rock-salt NbC (Fm-3m), at 4 GPa by MEAM (force field) -> V/N 11.7 A^3/atom; vs lab value: NbC (Fm-3m) at ambient pressure: volume = 11.16 Å³/atom (diffraction)
CdGe2I6 (No. 6) by r²SCAN+D4 -> theoretical density 4.93 g/cm3, E_compound − E_competing phases 58 meV per atom